| Formula | Symmetry | System | Theory | Result | lab value |
|---|---|---|---|---|---|
| zirconium silicate (ZrSiO₄) | I4₁/amd | window: 770 1250 | PBEsol | frequency of the strongest IR mode between 770 and 1250 cm⁻¹ 849 cm^-1; maximum IR mode intensity (770–1250 cm⁻¹) 2574 km/mol per formula unit; ΣI_IR/V (770–1250 cm⁻¹) 55.70 km/mol per Å³; intensity of the strongest IR band in the 770–1250 cm⁻¹ region relative to the total IR intensity at all frequencies 41 %; highest zone-centre vibrational wavenumber excluding the longitudinal-optical (LO) shift 993 cm^-1 | highest zone-centre phonon 1008 cm⁻¹ (zircon, tetragonal, Raman spectroscopy) |
| Ti₂Pt₂GaSb | I4̄2d | holes | HSE06 with spin–orbit coupling | S at carrier concentration 1e+18 cm⁻³ and T = 300 K 634 μV/K; S at carrier concentration 1e+19 cm⁻³ and T = 300 K 437 μV/K; S at carrier concentration 1e+20 cm⁻³ and T = 300 K 245 μV/K; S at carrier concentration 1e+21 cm⁻³ and T = 300 K 87 μV/K | - |
| Mg₂Sn₂AsP₃ | C2 | - | r2SCAN and r2SCAN+rVV10 | largest ω_LO among the polar modes 385 cm^-1 | - |
| ordered Zr₀.₇₅Ti₀.₂₅S₂ | R3̄m | - | PET-OMAD-S+D3(BJ) (machine-learned potential) | lowest Γ-point phonon frequency excluding acoustic modes (imaginary reported as negative) 61.76 cm^-1 | - |
| Cs2Os2O3(PO4)2 | R32 | - | HSE06 | magnetic moment per atom 0.00 μ_B/atom | - |
| Ti₆Ru₇Al₁₆ | Fm3̄m | - | r2SCAN | formation energy from the elements -0.59 eV atom⁻¹ | - |
| SrMg₃Rh₂ | P6/mmm | - | r2SCAN | formation energy from the elements -0.35 eV atom⁻¹ | - |
| GaReI₆ | P1̄ | - | r2SCAN+rVV10 | volumetric mass density 5.01 g/cm^3; formation energy with respect to competing phases 33 meV/atom; cohesion energy 2.74 eV atom⁻¹ | - |
| Sc₂Te₂.₆₈₈S₀.₃₁₂ | Fddd | random alloy | HSE06 | energy gap to the conduction band edge at the zone-boundary point k = (0, 1, 0) 0.66 eV | - |
| C14H14CuN4O6 | P-1 | - | r2SCAN+rVV10 | average spin moment per Cu atom including induced moments 1 Bohr magnetons | - |
| tetragonal spinel magnesium manganite | - | - | r2SCAN+U | hole effective mass in the ab plane 4.5 m_0; hole mass parallel to the c-axis 1.3 m_0 | - |
| AlGe2Sb | I-42d | - | r2SCAN+rVV10 | shear modulus G 38 GPa; modulus of elasticity in tension 94 GPa | - |
| ScGaO3 | Pnma | - | r2SCAN shifted to the HSE06 gap | n_∞ 2.03; ε_inf 4.13; index of refraction n for 589 nm light 2.07; long-wavelength birefringence 0.053; birefringence at 589 nm 0.056; reciprocal dispersive power 41 | - |
| Rb₄IrS₄ | C2/m | lattice fixed to that of Cs₄IrS₄ | HSE06 | largest local spin magnetic moment μ_spin 1.504 Bohr magnetons | - |
| TiVRh2 | Amm2 | - | r2SCAN | Bader volume averaged over Ti sites 9.3 Å3; Bader volume averaged over V sites 10.1 Å3; Bader volume averaged over Rh sites 18.6 Å3 | - |
| TiCoRuAl | F-43m | electrons | HSE06 with spin–orbit coupling | S at carrier concentration 1e+19 cm⁻³ and T = 900 K -490 μV/K; S at carrier concentration 1e+20 cm⁻³ and T = 900 K -377 μV/K; S at carrier concentration 1e+21 cm⁻³ and T = 900 K -184 μV/K | - |